DFT results

When LaNbO4 (C2/c) is measured, the optical gap is 4.35 eV (from a fit that allows for excitons, at an unstated temperature, by diffuse reflectance, on a powder). When fergusonite LaNbO4 (C2/c) is calculated with PBEsol, the theoretical minimum vertical band gap is 3.784 eV.

Measurements on NbB (Cmcm) find a volume of 11.39 Å³/atom (diffraction). We ran RPBE on CrB-type niobium monoboride and found that its cell volume per atom is 11.6 A^3/atom.

We ran PBEsol on tetragonal PbTiO3 (P4mm) (+0.8% uniaxial strain along [110]) and found that its theoretical bandgap energy is 1.64 eV.

Experiment gives InP (F-43m) at ambient pressure a volume of 25.41 Å³/atom (diffraction). When indium monophosphide (under 6 GPa pressure) is calculated with Vashishta (force field), the cell volume per atom is 23.6 A^3/atom.